Computed values

| compound | space group | case | experiment | theory | remark | result |
|---|---|---|---|---|---|---|
| Pd₁₂PtZn₃ | P4/mmm, tetragonal | - | - | r2SCAN meta-GGA | - | R at λ = 450 nm 62 %; R at λ = 550 nm 63 %; R at λ = 633 nm 70 %; R at λ = 650 nm 71 % |
| CrBr₃ | R-3, rhombohedral | - | highest zone-centre phonon = 278 cm⁻¹ (rhombohedral BiI3 type, single crystal, Raman spectroscopy) | PBEsol, harmonic, on the crystal relaxed again in that | without LO-TO splitting | highest Γ-point phonon frequency 302 cm⁻¹ |
| Sr3Si2P4 | C2/c | - | - | r2SCAN+rVV10 | - | energy separation between the two highest valence bands 0.15 eV |
| K₂YNpTe₄ | P2/m, monoclinic | - | - | r2SCAN+rVV10 | - | calculated bandgap energy 1.21 eV |
| Ba₂AsTaO₆ | Fm-3m, cubic | - | - | MACE-MPA-0 (machine-learned potential) | without LO-TO splitting | highest Γ-point phonon frequency 719 cm⁻¹ |
| CaTlSbI₄Br₂ | C2, monoclinic | - | - | r2SCAN meta-GGA | - | softest optical mode frequency at q = 0 (negative if unstable) 18.82 cm⁻¹; mean clamped-ion dielectric constant 4.550; isotropically averaged refractive index n(λ → ∞) 2.133 |
| SiSe₂ | P2₁/c, monoclinic | - | - | r2SCAN+rVV10 | - | m_h at 2° to [001] 3.3 m_e; b-axis hole effective mass 4.7 m_e; valence-band hole effective mass at an angle of 2° to the reciprocal axis a* 6.1 m_e |
| LaTh₂Mn₃C₆ | Amm2, orthorhombic | - | - | r2SCAN meta-GGA | - | maximum on-site magnetic moment 2.64 Bohr magnetons; saturation magnetic polarisation J_s 0.55 T; abs(P(E_F)) 48 %; energy advantage of parallel spin alignment over the best alternative arrangement 8 meV per magnetic atom |
| anorthite (CaAl2Si2O8) | P-1 | Al on Si's site, site 2i at 0.4 0.76 0.45 | - | r2SCAN with HSE06 band edges | - | ZPL (e⁻ capture at q = 0) 5.30 eV |
| BaMg₅Bi₄ | P-3m1, trigonal | Pr dopant on a Ba site | - | HSE06 hybrid DFT | 4f levels left out | (0/+1) CTL above the VBM 0.59 eV; donor ionization energy (0/+1) 0.00 eV |
| beta-Ga2O3 | C2/m | Be on Ga's site next to interstitial Li | - | HSE06 hybrid DFT | - | binding energy (positive = bound) for Be(Ga)[0] + Liᵢ[+1] -> (Be(Ga)–Liᵢ)[+1] 0.48 eV; binding energy (positive = bound) for Be(Ga)[-1] + Liᵢ[+1] -> (Be(Ga)–Liᵢ)[0] 1.16 eV |
| NbIrCo | P6₃/mmc, hexagonal | - | - | AM05 | - | V/N 13.7 Å3/atom |
| R-3m KHoS₂(10-14) on top of P6₃/mmc AgAlO₂(10-10) | - | - | - | r2SCAN+rVV10 | - | work of separation 0.86 J/m^2; minimum atom–atom distance between film and substrate 2.27 Å; interface dipole -0.62 eV |
| LaMnGa₆ | P4/mmm, tetragonal | - | - | r2SCAN meta-GGA | - | V/N 19.0 Å3/atom |
| NiCu₄ | I4/m, tetragonal | (001)-plane biaxial strain: +1.2% | - | DFT-LDA | - | N(E) within ~0.2 eV of E_F 0.429 states/eV per atom |
| TbCl₂F | C2/c, monoclinic | T/K = 600 | - | r2SCAN meta-GGA | - | median mean free path (MFP) of heat-conducting phonons 4.7 nm; median speed of heat-carrying phonons 2.3 km s⁻¹; thermal-conductivity-weighted median phonon lifetime 2.0 ps |
| R-3m Bi(01-12)/P6₃mc CdSe(10-10) | - | - | - | r2SCAN+rVV10 with HSE06 band edges | this method failed a lab check: a barrier's change between two metals on one substrate | Schottky barrier Φ_n -0.110 eV; Schottky barrier Φ_p 1.57 eV |
| SrFeIrP₂ | I-4m2, tetragonal | - | - | r2SCAN meta-GGA | - | Sr-site V_zz -2.64 ×10²¹ V/m²; EFG asymmetry (Sr) 0.13; modulus of the strontium nuclear quadrupole coupling e²Qq/h 19.5 MHz; max. NQR freq. (Sr) 3.25 MHz; Fe-site V_zz 3.05 ×10²¹ V/m²; EFG asymmetry (Fe) 0.57 |
| CaYGa6 | Pmm2 | - | - | r2SCAN meta-GGA | - | plasma energy 4.92 eV; √⟨v_F²⟩ 7.31 ×10⁵ m/s; resistivity–mean free path product (ρλ) 15.9 ×10⁻¹⁶ Ω m²; lowest Drude plasma frequency 3.21 eV; maximum plasma frequency 5.83 eV; best-axis ρλ 11.9 ×10⁻¹⁶ Ω m² |
| ScZrFeCo | F-43m, cubic | - | - | r2SCAN meta-GGA | - | real permittivity ε′ at 633 nm 0.23; Im(ε) at 633 nm 23 |
| CaLaMnRuO₆ | Pc, monoclinic | - | - | r2SCAN+U | - | average QTAIM atomic volume of Ca 11.6 Å^3; average QTAIM atomic volume of La 17.3 Å^3; average QTAIM atomic volume of Mn 8.8 Å^3; average QTAIM atomic volume of Ru 9.9 Å^3; average QTAIM atomic volume of O 12.4 Å^3 |
| KHS | R3m, rhombohedral | - | - | optPBE-vdW | - | V/N 23.4 Å3/atom |
| ZnₓCd₁₋ₓS (x = 0.745) | F-43m, cubic | statistically disordered mixed crystal | - | r2SCAN meta-GGA | - | V/N 20.9 Å3/atom |
| Sc₂Pt₂Ga₃Sn | Cm, monoclinic | - | - | r2SCAN meta-GGA | - | R at λ = 450 nm 50 %; R at λ = 550 nm 53 %; R at λ = 633 nm 55 %; R at λ = 650 nm 55 % |